Simulation summary

HSEsol gives In<sub>4</sub>Te<sub>3</sub> (tetraindium tritelluride) (Pnnm) a volume of 31.3 A^3/atom. In experiments on In4Te3 (Pnnm), the volume is 31.62 Å³/atom (diffraction).